r²SCAN run on VRuP2 (P-3m1) finished: largest atom-resolved magnetic moment = 0.76 μB, μ_0M = 0.00 T, Fermi-level spin polarization magnitude = 0.0 %, energy gain of the FM state over the most stable alternative spin configuration = -16 meV per magnetic atom
r2SCAN+U+rVV10 run on VOCl2 (C2/c) finished: largest atom-resolved magnetic moment = 0.73 μB, μ_0M = 0.00 T, energy gain of the FM state over the most stable alternative spin configuration = -2 meV per magnetic atom
r2SCAN+U run on Mn2BiYO6 (R3) finished: largest atom-resolved magnetic moment = 3.90 μB, μ_0M = 0.78 T, energy gain of the FM state over the most stable alternative spin configuration = 25 meV per magnetic atom
r2SCAN+U run on Sr4Mn3O9 (Cm) finished: largest atom-resolved magnetic moment = 4.11 μB, μ_0M = 0.00 T, energy gain of the FM state over the most stable alternative spin configuration = -84 meV per magnetic atom
r2SCAN+rVV10 run on NaPt2O4 (P-1) finished: largest atom-resolved magnetic moment = 0.45 μB, μ_0M = 0.00 T, energy gain of the FM state over the most stable alternative spin configuration = -4 meV per magnetic atom
r2SCAN+rVV10 run on Fe2NaKSe4 (I-4) finished: largest atom-resolved magnetic moment = 3.48 μB, μ_0M = 0.00 T, energy gain of the FM state over the most stable alternative spin configuration = -438 meV per magnetic atom
r2SCAN+U run on NaV2O4 (Pmc21) finished: largest atom-resolved magnetic moment = 1.45 μB, μ_0M = 0.49 T, energy gain of the FM state over the most stable alternative spin configuration = 9 meV per magnetic atom
r2SCAN+rVV10 run on KAgFeTe2 (I-4m2) finished: largest atom-resolved magnetic moment = 3.33 μB, μ_0M = 0.00 T
r²SCAN run on Ni2SrO2 (I4_1/amd) finished: largest atom-resolved magnetic moment = 0.89 μB, μ_0M = 0.32 T, Fermi-level spin polarization magnitude = 100 %, energy gain of the FM state over the most stable alternative spin configuration = 74 meV per magnetic atom
r2SCAN+U run on Mo18O49 (P2/m) (remark: the magnetic order is undecided) finished: largest atom-resolved magnetic moment = 0.76 μB, μ_0M = 0.06 T, Fermi-level spin polarization magnitude = 27 %
r²SCAN run on Ni5O6 (P4/mmm) finished: largest atom-resolved magnetic moment = 1.72 μB, μ_0M = 0.00 T, Fermi-level spin polarization magnitude = 0.0 %, energy gain of the FM state over the most stable alternative spin configuration = -107 meV per magnetic atom
PBE+U run on VMn2O5 (C2/c) (remark: the magnetic order is undecided) finished: largest atom-resolved magnetic moment = 4.14 μB, μ_0M = 0.00 T, energy gain of the FM state over the most stable alternative spin configuration = -1 meV per magnetic atom
r²SCAN run on Cs3CoO4 (I-42m) finished: largest atom-resolved magnetic moment = 2.26 μB, μ_0M = 0.00 T, energy gain of the FM state over the most stable alternative spin configuration = -4 meV per magnetic atom
r2SCAN+D3 run on Mg2V2O8H3 (P1) finished: largest atom-resolved magnetic moment = 0.70 μB, μ_0M = 0.09 T, energy gain of the FM state over the most stable alternative spin configuration = 0.0 meV per magnetic atom
r²SCAN run on Pt4NiY (R3m) finished: largest atom-resolved magnetic moment = 0.89 μB, μ_0M = 0.00 T, Fermi-level spin polarization magnitude = 0.0 %, energy gain of the FM state over the most stable alternative spin configuration = -67 meV per magnetic atom
r2SCAN+U run on CoSr2Si2O7 (P4_2/mnm) finished: largest atom-resolved magnetic moment = 2.51 μB, μ_0M = 0.00 T, energy gain of the FM state over the most stable alternative spin configuration = -4 meV per magnetic atom; vs experimental value: CoSr2Si2O7 (P-421m): ordered moment = 2.86 μB (single crystal, for Co, 2.3 K, single-crystal neutron diffraction), saturation moment per atom = 0.2917 μB (single crystal, in a saturating field, 2 K, high-field magnetization up to 32 T)
r²SCAN run on KLaNbMoO6 (P63/mmc) finished: largest atom-resolved magnetic moment = 0.97 μB, μ_0M = 0.00 T, energy gain of the FM state over the most stable alternative spin configuration = -153 meV per magnetic atom
r2SCAN+U run on FeO (Ama2) finished: largest atom-resolved magnetic moment = 3.45 μB, μ_0M = 0.00 T, energy gain of the FM state over the most stable alternative spin configuration = -32 meV per magnetic atom; vs experimental value: FeO (Fm-3m): ordered moment = 4.03 μB (for Fe, for the composition Fe₀.₉₉O, at 8 K, by neutron diffraction, on a powder)
r²SCAN run on Mn16Ba7P16 (P4/mmm) finished: largest atom-resolved magnetic moment = 3.72 μB, μ_0M = 0.00 T, energy gain of the FM state over the most stable alternative spin configuration = -478 meV per magnetic atom
r2SCAN+rVV10 run on CoCs2O3 (C2/m) finished: largest atom-resolved magnetic moment = 2.71 μB, μ_0M = 0.00 T, energy gain of the FM state over the most stable alternative spin configuration = -121 meV per magnetic atom
r2SCAN+rVV10 run on Ni3Te2 (P2_1/m) (remark: the magnetic order is undecided) finished: largest atom-resolved magnetic moment = 0.16 μB, μ_0M = 0.04 T, Fermi-level spin polarization magnitude = 23 %
r2SCAN+rVV10 run on Ga2EuSe4 (Cccm) (remark: the magnetic order is undecided) finished: largest atom-resolved magnetic moment = 6.90 μB, μ_0M = 0.45 T, Fermi-level spin polarization magnitude = 89 %, energy gain of the FM state over the most stable alternative spin configuration = 0.0 meV per magnetic atom
r2SCAN+U run on Cr2O3F (Pc) finished: largest atom-resolved magnetic moment = 2.25 μB, μ_0M = 0.99 T, energy gain of the FM state over the most stable alternative spin configuration = 38 meV per magnetic atom
r2SCAN+rVV10 run on VNbRb2H6 (P-3m1) finished: largest atom-resolved magnetic moment = 1.57 μB, μ_0M = 0.00 T